compound & method & unit cell volume [Å³] \\
\hline
YMn6Sn6 (P6/mmm, 13 atoms per cell) & experiment & 239.6 \\
Mg5TaB3O12 (Pnma, 84 atoms per cell, diffraction) & experiment & 825.4 \\